According to r2SCAN+U, LiTl2Cr3F12 [C2] has a net moment of 0.0 μB per atom.

At the DFT (r2SCAN) level, GeSiO4 [P3_121] shows a rms displacement at 298 K (Ge, c) of 0.074 Å, a rms displacement at 298 K (Ge, perpendicular to c) of 0.080 Å, a rms displacement at 298 K (Si, c) of 0.075 Å, a rms displacement at 298 K (Si, perpendicular to c) of 0.081 Å, a rms displacement at 298 K (O, c) of 0.102 Å and a rms displacement at 298 K (O, perpendicular to c) of 0.108 Å.

At the r2SCAN shifted to the HSE06 gap level, CaZn2(AsO4)2 [P-1] shows a refractive index at 589 nm (at 47° from b) of 1.71, a refractive index at 589 nm (at 22° from c) of 1.75 and a refractive index at 589 nm (at 35° from a) of 1.76.

According to hybrid DFT (HSE06), Mn2Fe(CN)6 [P-31m] has a calculated least direct gap of 4.93 eV.

According to r2SCAN+U, YCrTiO5 [Pbam] (calculated at 300 K) has a lattice thermal conductivity within one 100 nm grain (a) of 2.9 W/(m K), a lattice thermal conductivity within one 100 nm grain (b) of 4.8 W/(m K) and a lattice thermal conductivity within one 100 nm grain (c) of 3.9 W/(m K).

According to DFT (r2SCAN), Sc2HfRh3Ge3 [Amm2] has a field gradient Vzz (Sc) of -0.61 ×10²¹ V/m², a field gradient's asymmetry (Sc) of 0.11, a quadrupole coupling size (Sc) of 3.22 MHz, a highest NQR line (Sc) of 0.690 MHz, a field gradient Vzz (Hf) of 2.79 ×10²¹ V/m² and a field gradient's asymmetry (Hf) of 0.47.

At the DFT (r2SCAN) level, Y3Ir2Si2 [Pbcm] shows an energy of formation of -1.1 eV per atom.

At the r2SCAN with spin–orbit coupling level, n-type conduction in rock salt InN (remark: The undoped crystal's own electrons and holes change the coefficient by 10 μV/K or more up to 10¹⁸ per cm³ at 600 K and up to 10¹⁹ at 900 K, and the second set's often at heavier doping and lower temperature too. Those values hang on the gap, and on giving electrons and holes the same relaxation time. r2SCAN usually makes a gap too narrow. HSE06 gives these bands a gap of 0.96 eV) shows a Seebeck coefficient at 600 K (doping 1e+18 per cm³) of -176 μV/K and a Seebeck coefficient at 600 K (doping 1e+19 per cm³) of -115 μV/K.

At the r2SCAN with spin–orbit coupling level, CaCu2O2 [I4_1/amd] shows a undoped Seebeck coefficient (a, 900 K) of -844 μV/K and a undoped Seebeck coefficient (c, 900 K) of -891 μV/K.

At the DFT (r2SCAN) level, CaCu3Sn4O12 [Im-3] shows a mean phonon frequency (Ca) of 156 cm-1, a mean phonon frequency (Cu) of 213 cm-1, a mean phonon frequency (Sn) of 216 cm-1 and a mean phonon frequency (O) of 445 cm-1.

At the MN12-SX level, Ba3Fe2PbO9 [P-3m1] (remark: not the ground state) shows a net moment of 0.5 μB per atom.

According to DFT (r2SCAN), YCu2Sn2 [P4/nmm] has an electrons per atom (filled shells, Sn 5p) of 3.2 and a band centre from the Fermi level (filled shells, Sn 5p) of -3.29 eV.

At the DFT (r2SCAN) level, LiNbO3-type NiTiO3 shows a volume of 10 Å³ per atom. When NiTiO3 (R-3) is measured, the volume is 10.11 Å³/atom (diffraction).

According to hybrid DFT (HSE06), a (1 1 0)-oriented RhPdZnGa surface [P4mm] (8.6 Å thin film) has a calculated band gap of 0.0 eV.

According to r2SCAN+D3(BJ), MoReS4 [P2_1/m] (P = 2 GPa) has a volume of 17 Å³ per atom.

At the DFT (r2SCAN) level, Hf3Pd4Bi2Sb2 [I-42m] shows an electron Frohlich coupling of 0.094, an electron polaron binding of 2.1 meV, an electron polaron mass of 0.24 m_e, a hole Frohlich coupling of 0.143, a hole polaron binding of 3.2 meV and a hole polaron mass of 0.51 m_e.